Simulation summary

DFT (r2SCAN) gives SrPbHg2F8 (I-4m2) an electron mass (in the ab plane) of 2.4 m_e and an electron mass (along c) of 1.8 m_e.

DFT (r2SCAN) predicts that Co4MgY (#216) has a permittivity at 633 nm (ε1) of -11 and a permittivity at 633 nm (ε2) of 19.

r2SCAN with HSE06 band edges gives magnesium at the indium position in InPS4 (#82) (in the growth regime where the defect forms most readily) a formation energy with Fermi level at valence band top (charge +3) of 1.35 eV, a formation energy with Fermi level at valence band top (charge +1) of 1.11 eV, a formation energy with Fermi level at valence band top (charge 0) of 1.34 eV and a formation energy with Fermi level at valence band top (charge -1) of 2.07 eV.

DFT (r2SCAN) gives CPb5Si2 (#156) (remark: without LO-TO splitting) a top optical phonon of 879 cm-1.

DFT (r2SCAN) predicts that Al4IrPdSr2 (#38) has a permittivity at 633 nm (ε1) of -5.6 and a permittivity at 633 nm (ε2) of 8.7.

hybrid DFT (HSE06) predicts that C10H11BrO3 (Cc) has a theoretical least direct gap of 4.86 eV and a theoretical band gap with spin-orbit coupling of 4.85 eV.

r2SCAN+rVV10 predicts that Ag2HgSiS4 (Pmn21) has a net moment of 0.00 μB/atom.

DFT (LDA) predicts that scheelite GeHfO4 has a volume of 10.0 Å³/atom. Experimentally, it has a volume of 10.34 Å³/atom (diffraction).

DFT (r2SCAN) predicts that Ba3Ir4Zn4 (I-43m) has a mean Bader charge (Ba) of 1.22 e, a mean Bader charge (Ir) of -0.97 e and a mean Bader charge (Zn) of 0.06 e.

DFT-PBEsol gives AuRhTi (#15) a density of states within about 0.2 eV of the Fermi level of 0.507 states/eV per atom, a shear modulus (Hill average) of 54.15 GPa, a Young's modulus (Hill average) of 149.0 GPa, a Poisson's ratio (Hill average) of 0.376, a longitudinal speed of sound in a polycrystal of 4.645 km/s and a transverse speed of sound in a polycrystal of 2.070 km/s.

DFT (r2SCAN) gives Y4RhIr (C2/c) a net spin moment (with spin-orbit coupling) of 0.59 μB per formula unit.

DFT (r2SCAN) predicts that Rh5RuY6 (#65) has a shear modulus of 43.5 GPa, a Young's modulus of 116 GPa, a Poisson ratio of 0.34, a density of 8.01 g/cm³, a hydrostatic bulk modulus of 118 GPa and a universal anisotropy index of 0.08.

DFT (r2SCAN) gives NbO4Tl (#13) an energy of formation of -2.09 eV/atom.

DFT-PBEsol gives Ag5Sn2 (#123) an energy of formation of 0.05 eV/atom.

r2SCAN with HSE06 band edges predicts that vanadium at the calcium position in B6Ca2O11 (#14) (Wyck. 4e, frac. coords [0.42, 0.16, 0.64]) has a transition level above valence band (+3/+2) of 0.23 eV, a transition level below conduction band (+3/+2) of 7.29 eV, a transition level above valence band (+2/+1) of 0.58 eV, a transition level below conduction band (+2/+1) of 6.95 eV, a transition level above valence band (+1/0) of 2.63 eV and a transition level below conduction band (+1/0) of 4.89 eV.

r2SCAN with HSE06 band edges gives an antimony-on-zinc antisite in schafarzikite-type O4Sb2Zn a transition level above valence band (+3/+1) of 1.96 eV, a transition level below conduction band (+3/+1) of 1.67 eV, a transition level above valence band (+1/-1) of 3.18 eV and a transition level below conduction band (+1/-1) of 0.45 eV.

the study of a defect in HSE06 (on r2SCAN's structures) gives bismuth at the lead position in IO4PPb2 (#14) a defect's acceptor level by HSE06, above the valence-band top of 2.77 eV, a defect's deepest level by HSE06, from the nearer band edge of 1.00 eV and a dopant donor level below the conduction-band bottom, by HSE06 of 1.00 eV.

DFT-PBEsol predicts that CuLuMgP2 (#156) has a lowest optical phonon at the zone centre (negative if imaginary) of 92.66 cm⁻¹.

MS-PBEl gives CaCdCu4O6 (#25) ((001) in-plane biaxial strain of +1%) a density of states within about 0.4 eV of the Fermi level of 0.286 states/eV per atom.

DFT (LDA) predicts that a (110)-oriented surface of Be2Ni2RuTm (#65) (spin polarisation off) has a surface energy of 2.48 J/m2.

HSE06 with spin–orbit coupling predicts that electron transport in CdC7H2O6·3H2O (#1) (remark: The electrons are so heavy that they may hop rather than move in bands, which the calculation assumes) has a highest power factor over relaxation time (300 K) of 8.5 ×10¹⁰ W/(m K² s), a highest power factor over relaxation time (600 K) of 11 ×10¹⁰ W/(m K² s) and a highest power factor over relaxation time (900 K) of 9.7 ×10¹⁰ W/(m K² s).

r2SCAN with HSE06 band edges gives selenium at the arsenic position in As2La (#9) (Wyckoff site 4a, (x, y, z) = (0.2, 0.38, 0.1), atomic chemical potentials minimizing the defect formation energy) (remark: further charges may be stable) a formation energy with Fermi level in mid gap of 0.27 eV.

DFT (r2SCAN) predicts that ordered In0.5Ga0.5N (#26) has an electron mass (along a) of 0.11 m_e, an electron mass (along c) of 0.11 m_e and an electron mass (along b) of 0.11 m_e.

DFT-PBEsol gives CdCl3Cs2I (#107) a theoretical band gap of 2.71 eV.

the Bethe-Salpeter equation for an X-ray absorption spectrum (on r2SCAN's bands) predicts that N2TiZn (#33) (remark: at one of N's 2 sites) has a cross-section at the first peak of the N K edge by the Bethe-Salpeter equation of 2.29 Mb.

r2SCAN+U predicts that Mg2MnO4 (Cmmm) (at 300 K) has a median speed (heat carriers along the best direction) of 4.1 km/s and a median lifetime (heat carriers along the best direction) of 5.0 ps.

DFT (r2SCAN) predicts that Ag2In2S3Se (#5) has a lowest optical phonon at the zone centre (negative if imaginary) of 26.16 cm⁻¹.

DFT (r2SCAN) predicts that a (10-10)-oriented surface of Al2GdSi2 (#164) (terminated by half a layer of Gd, with AlSi beneath) has a moment within spheres of topmost atoms (Gd) of 7.18 μB.

DFT (r2SCAN) predicts that amorphous Zr0.45La0.23Ta0.18Hf0.14Ox (remark: a learned potential made the glass) has a static dielectric constant of 21.774.

r2SCAN shifted to the HSE06 gap predicts that AgCrS2 (#194) has a theoretical onset above band gap of 0.55 eV, an onset of direct absorption at 10 per μm of 2.76 eV, a direct absorption at 589 nm of 0.00 per μm and an efficiency of an ideal solar cell 0.5 μm thick by direct absorption of 8.9 %.

HISS predicts that BaNb2O6Sr (#225) (under 10 GPa pressure) has a theoretical band gap of 0.00 eV.

r2SCAN with spin–orbit coupling gives electron transport in ordered inverse spinel In2MgO4 (#91) a Seebeck coefficient at 900 K (doping 1e+18 per cm³) of -461 μV/K, a Seebeck coefficient at 900 K (doping 1e+19 per cm³) of -267 μV/K and a Seebeck coefficient at 900 K (doping 1e+20 per cm³) of -105 μV/K.